Computed values

- tetragonal CaPd4Si3 in P4/mmm: r2SCAN shear modulus 42.2 GPa, Young's modulus 115 GPa, Poisson ratio 0.36, density 6.92 g/cm³, hydrostatic bulk modulus 133 GPa, universal anisotropy index 1.0
- tetragonal YPd5As in P4/mmm: r2SCAN interband ε2 (3 eV) 12, interband ε2 (5 eV) 9.0
- Pb2CdUO8 in Pmmm, (211) surface: r2SCAN surface energy 0.8 J/m2
- monoclinic KMnSn3O8 in Cm: r2SCAN+U magnetisation 0.27 T
- monoclinic CaBi4S7 in Cm, holes: HSE06 with spin–orbit coupling highest power factor over relaxation time (300 K) 12 ×10¹⁰ W/(m K² s), highest power factor over relaxation time (600 K) 21 ×10¹⁰ W/(m K² s), highest power factor over relaxation time (900 K) 25 ×10¹⁰ W/(m K² s)
- tetragonal MnNiAl2 in P4/mmm: r2SCAN shear modulus 77 GPa, Young's modulus 188 GPa
- In2GaI3 in Immm: r2SCAN+rVV10 shifted to the HSE06 gap calculated onset above band gap 0.16 eV, onset of direct absorption at 10 per μm 2.59 eV, direct absorption at 589 nm 3.5 per μm, efficiency of an ideal solar cell 0.5 μm thick by direct absorption 25.5 %
- chalcostibite copper antimony disulfide, H at an interstitial site (H(i)): HSE06 transition level above valence band (+1/-1) 0.96 eV, transition level below conduction band (+1/-1) 0.66 eV
- monoclinic YFeAl11 in C2/m: r2SCAN nearest neighbours (Fe–Al) 2.55 Å, nearest neighbours (Al–Al) 2.57 Å, nearest neighbours (Y–Al) 3.23 Å
- cubic ordered In0.75Ga0.25P in P-43m, O-for-P substitution (O(P)): r2SCAN with HSE06 band edges emission width at 300 K (hole capture at charge 0) 0.27 eV
- HfAl4GeSb in Amm2: r2SCAN energy of formation -0.3 eV/atom
- h-BN in P63/mmc, N vacancy: r2SCAN+rVV10 with HSE06 band edges (remark: The perfect crystal gains by a distortion that a defect or a carrier set off in another calculation, so it is probably unstable at 0 K, and these numbers are for the undistorted form) transition level above valence band (+1/0) 3.17 eV, transition level below conduction band (+1/0) 1.70 eV, transition level above valence band (0/-1) 4.28 eV, transition level below conduction band (0/-1) 0.60 eV
- SrSiO3 in Pm-3m, at 10 GPa: vdW-DF-cx volume 10 Å³/atom; vs observed: SrSiO3 (C2/c) at ambient pressure: volume 14.87 Å³/atom (293 K, diffraction)
- hexagonal LiTlCrO4 in P63: r2SCAN with spin–orbit coupling r2SCAN gap with the coupling 2.84 eV
- orthorhombic Ti3BN in Cmcm, (1 3 0)-oriented surface: PBEsol work function 4.0 eV
- P3121 Se(10-10) on R-3m Sb2Te3(0001): r2SCAN+rVV10 work of separation 0.24 J/m², shortest distance across 3.37 Å, interface dipole 0.06 eV
- tetragonal ScPd6Sb in P4/mmm: PBEsol with spin–orbit coupling highest phonon energy 28 meV
- tetragonal CaRu2B2 in I4/mmm: r2SCAN elastic constant (C11) 284 GPa, elastic constant (C12) 108 GPa, elastic constant (C13) 36.2 GPa, elastic constant (C33) 126 GPa, elastic constant (C44) 16.9 GPa, elastic constant (C66) 116 GPa
- tetragonal Rh4PdPt5 in P4/mmm: r2SCAN interband ε2 (3 eV) 13, interband ε2 (5 eV) 4.3
- orthorhombic Sr2Ag3Ga2 in Cmcm: r2SCAN reflectance (450 nm) 59 %, reflectance (550 nm) 58 %, reflectance (633 nm) 56 %, reflectance (650 nm) 56 %
- cerussite (PbCO3) in Pnma, N on O's site, site 4c at 0.1 0.25 0.59: r2SCAN with HSE06 band edges transition level above valence band (+1/0) 0.70 eV, transition level below conduction band (+1/0) 3.92 eV, transition level above valence band (0/-1) 1.80 eV, transition level below conduction band (0/-1) 2.83 eV
- TaRu7 in P-6m2: r2SCAN elongation of the equilibrium shape 1, flatness of the equilibrium shape 1.04, share of the equilibrium shape on its main form of face 33 %, mean surface energy of the equilibrium shape 2.89 J/m², formation energy of a 5 nm particle 0.222 eV per atom, sphericity of the equilibrium shape 0.96
- orthorhombic lanthanum scandate, Zr-for-Sc substitution (Zr(Sc)): r2SCAN with HSE06 band edges (remark: further charges may be stable) zero phonon line (hole capture at charge 0) 5.17 eV
- monoclinic Li3YNp2Se6 in C2/m: r2SCAN mean Bader basin volume (Li) 4.2 Å³, mean Bader basin volume (Y) 15.1 Å³, mean Bader basin volume (Np) 21.7 Å³, mean Bader basin volume (Se) 36.5 Å³